{"compound": "trigonal LaPdSbO6", "space_group": "P312", "system": "Zr on the La site", "method": "r²SCAN with HSE06 band edges", "remark": "further charges may be stable", "zero-phonon line for hole capture in charge state 0 [eV]": 2.46, "reorganization energy for hole capture by the q = 0 defect [eV]": 1.03, "mean phonon energy Eph for capture of a hole by the 0 charge state [meV]": 46, "lower bound to the Huang-Rhys S factor for hole capture at a centre in charge state 0": 22.1, "classical barrier for nonradiative hole capture in charge state 0 [eV]": 0.50, "luminescence peak if a centre of charge 0 captures a hole radiatively [eV]": 1.43}
{"compound": "rhombohedral ZnInAsTe", "space_group": "R3m", "system": "Fe on the Zn site, in the growth limit that most favours this defect", "method": "r²SCAN+rVV10 with HSE06 band edges", "remark": "further charges may be stable", "defect formation energy at mid-gap [eV]": 0.69}
{"compound": "monoclinic Ni2Co3RuSi4", "space_group": "C2/m", "method": "WC", "remark": "doubtful: it includes the strain energy of another functional's geometry", "energy relative to the P2/m ordering [meV/atom]": -11.76}
{"compound": "Ti4Ge3Si", "space_group": "P21/m", "system": "Ti 2p core level, reference: titanium, in space group 194", "method": "DFT-r2SCAN", "binding energy relative to the Fermi level [eV]": 454.09, "XPS binding energy shift [eV]": 0.29, "initial-state component of the XPS chemical shift [eV]": 0.28, "final-state relaxation component of ΔBE [eV]": 0.02}
{"compound": "tetragonal SrNb7O9", "space_group": "P4/mmm", "method": "DFT-r2SCAN", "electronic DOS in a window of about ±0.4 eV centered on the Fermi energy [states/eV per atom]": 0.253}
{"compound": "P3121 GeO2(10-10)/Imma MgB7(011)", "method": "r²SCAN+rVV10", "work of separation per unit area [J/m^2]": 2.85, "shortest interatomic distance across the interface [Å]": 1.46, "interface dipole barrier [eV]": -0.07}
{"compound": "cubic ZnGaBi", "space_group": "F-43m", "method": "DFT-r2SCAN", "plasmonic figure of merit −ε′/ε″ at 633 nm": 1.1, "opaque-surface solar absorptance α_sol [%]": 18, "VLT (10 nm film) [%]": 17, "absorptive part ε2 of the interband dielectric function averaged from 800 to 2500 nm": 167}
{"compound": "GaAs1−xSbx (x = 0.75)/InxAl1−xAs (x = 0.1875) heterostructure, strained to InP (001)", "method": "HSE06 + SOC", "conduction band offset ΔEc (positive if lower in GaAs0.25Sb0.75) [eV]": 0.0986, "valence band offset ΔEv (positive if lower in In0.1875Al0.8125As) [eV]": 1.02, "calculated energy gap of GaAs0.25Sb0.75 [eV]": 0.634, "calculated energy gap of In0.1875Al0.8125As [eV]": 1.75}
{"compound": "trigonal La3Bi2S", "space_group": "P-3m1", "method": "r²SCAN+rVV10", "L*": 66, "CIE 1976 a* coordinate": 0.00, "colour coordinate b*": 0.00, "colour coordinate C* (CIELAB)": 0.00}
{"compound": "ErCuGe", "space_group": "P63mc", "system": "(11-20) surface, 4.2 Å film", "method": "DFT-PBEsol", "total magnetic moment per atom [μB/atom]": 0.87}
{"compound": "orthorhombic La2AgAlTe5", "space_group": "Cmc21", "method": "r²SCAN+rVV10", "electron effective mass along the a axis [mₑ]": 0.29, "electron effective mass along [001] [mₑ]": 1.6, "effective electron mass in the b direction [mₑ]": 6.3}
{"compound": "tetragonal BaC2", "space_group": "I4/mmm", "method": "r²SCAN+rVV10", "E_f [eV per atom]": -0.08, "observed": "formation enthalpy -74.9 kJ/mol, or -0.259 eV/atom (298.15 K)"}
{"compound": "A7 Sb", "method": "r²SCAN+D3", "volume per atom [Å³/atom]": 30.5, "observed": "volume 30.14 Å³/atom (diffraction)"}
{"compound": "monoclinic Ag2ZnGeSeS3", "space_group": "Cm", "method": "r²SCAN+rVV10", "largest principal effective mass of holes [mₑ]": 8.05, "separation ΔE between the top valence band and the next lower band at the hole band edge [eV]": 0.14, "minimum energy spacing between the highest and second-highest valence bands near the band edge [eV]": 0.07, "magnitude of the exchange splitting of the valence band edge [eV]": 0.00}
{"compound": "NASICON-type MnTi4(PO4)6", "method": "DFT-HSE06", "ε∞": 3.30, "refr. index": 1.82, "birefringence": 0.021, "reflectivity below the band gap": 0.084, "electronic dipole polarizability [Å³ per formula unit]": 46.3}
{"compound": "orthorhombic Zr2RhPt", "space_group": "Amm2", "method": "DFT-r2SCAN", "electronic density of states at the Fermi level N(EF) [per eV per atom]": 0.73}